Calculated properties

Q: What does DFT-PBEsol give for gamma-titanium aluminide (P4/mmm) ((001)-plane biaxial strain: -3%)?
A: The strain perpendicular to the (001) plane is 3.162 %.

Q: What does DFT (r2SCAN) give for Ag2ZnSiS4 (Pc)?
A: The E<sub>form</sub> is -0.61 eV per atom.

Experimentally, TaC (rock salt, Fm-3m) at ambient pressure has an electron–phonon coupling constant of 0.65 (powder, by McMillan's formula, specific heat and Tc with McMillan formula).
Q: What does DFT (r2SCAN) give for rocksalt tantalum carbide (at p = 8 GPa)?
A: The electron-phonon coupling parameter is 0.900 and the average distance an electron travels between collisions at 300 K is 4.100 nm.

Q: What does PBE0@PBE give for SrZrO<sub>3</sub> (SZO) (Pnma) (-2% axial strain in the [010] direction)?
A: The theoretical electronic band gap is 6.44 eV.

Task: estimate the DFT (r2SCAN) result for Mn2Ni3RuGa2 (R3m).
Answer: largest atom-resolved magnetic moment 3.68 μB, magnetization 1.15 T, magnitude of the spin polarisation of the Fermi-level density of states 18 % and energy gain of the FM state over the most stable alternative spin configuration 25 meV per magnetic atom

Q: What does DFT (LDA) give for the CsCl-type IrAl(110) surface (8.4 Å thick)?
A: The average nearest-neighbor distance is 2.531 Å, the extent of the slab's atomic coordinates along the surface normal is 6.546 Å and the minimum atomic pair distance r<sub>min</sub> is 2.488 Å.

Task: estimate the DFT (r2SCAN) result for TaVNi<sub>2</sub>Sn<sub>2</sub> (P6<sub>3</sub>/mmc).
Answer: theoretical density 10.42 g/cm^3, cohesive energy of the solid 4.89 eV per atom and N(E<sub>F</sub>) 0.50 per eV per atom

Q: What does DFT (r2SCAN) give for Nb3SnH (P42/mmc)?
A: The E<sub>form</sub> is -0.31 eV per atom.

Q: What does DFT (LDA) give for LaBiAl2O6 (P42/mcm) (remark: doubtful: it includes the strain energy of another functional's geometry)?
A: The E<sub>form</sub> is -2.96 eV per atom.

Task: estimate the MACE-MPA-0 (machine-learned potential) result for BaCu2O2 (I4/mmm).
Answer: E<sub>form</sub> -1.05 eV per atom

Experiment gives Na2HgO2 (I4/mmm) at ambient pressure a volume of 15.49 Å³/atom (diffraction).
Task: estimate the PET-OMAD-S (machine-learned potential) result for Na2HgO2 (I4/mmm) (at 5 GPa).
Answer: volume per atom 14.1 Å3/atom

Task: estimate the PET-OMat-S (machine-learned potential) result for RuNbN (P4/nmm).
Answer: wavenumber of the lowest-lying optical phonon at the Brillouin zone centre (negative if imaginary) -246.9 cm-1